Calculated properties

Within HSE06, K2CaHfSe4 in P2/m is found to have a calculated smallest direct gap of 1.70 eV, a calculated band gap including spin-orbit coupling of 1.63 eV and a calculated smallest direct gap including spin–orbit coupling (SOC) of 1.63 eV. Within r2SCAN+rVV10 with HSE06 band edges, hexagonal BN (0001) on a SrMg2Sb2 (0001) substrate is found to have a valence band step from SrMg2Sb2 to BN of -3.72 eV and a conduction band step from SrMg2Sb2 to BN of 0.51 eV. CsHSO4 in P21/c was studied in r²SCAN, where its S rms displacement from equilibrium along a, ⟨u_a²⟩^(1/2), at 298 K equals 0.140 Å, its root-mean-square displacement of sulfur atoms along b at 298 K equals 0.143 Å, its r.m.s. amplitude of thermal vibration of S along the c-axis at T = 298 K equals 0.148 Å, its O rms displacement from equilibrium along a, ⟨u_a²⟩^(1/2), at 298 K equals 0.181 Å, its root-mean-square displacement of oxygen atoms along b at 298 K equals 0.193 Å and its r.m.s. amplitude of thermal vibration of O along the c-axis at T = 298 K equals 0.194 Å. Experimentally, RbMnZrF7 (P21/m) has a volume of 15.07 Å³/atom (293 K, diffraction). Within r2SCAN+U, RbMnZrF7 in Cmcm is found to have a volume of 15.2 Å3/atom.